Computed values

* monoclinic Li3VO4 in P2/c: DFT-HSE06 computed minimum direct energy gap 3.854 eV; vs experiment: Li3VO4 (Pmn21): optical gap = 3.87 eV (single crystal, UV-visible transmission edge)
* Sc5HfN6 in C2/m: DFT-r2SCAN number of electrons in occupied 3d states per Sc atom 1.5, EF-referenced center of mass of the occupied Sc 3d partial DOS -3.99 eV, number of electrons in occupied 5d states per Hf atom 2.1, EF-referenced center of mass of the occupied Hf 5d partial DOS -4.58 eV, number of electrons in occupied 2p states per N atom 4.2, EF-referenced center of mass of the occupied N 2p partial DOS -4.14 eV
* sphalerite ZnTe, substitutional Cl impurity at the Te site paired with a substitutional P impurity at the Te site: DFT-HSE06 pairing energy ((Cl_Te-P_Te)^0 from Cl_Te^+ + P_Te^-, isolated defects minus complex) 0.43 eV
* a-Zr66Si34: DFT-r2SCAN (remark: a learned potential made the glass; this method failed its lab check) total thermal conductivity at 600 K 7.98 W/m·K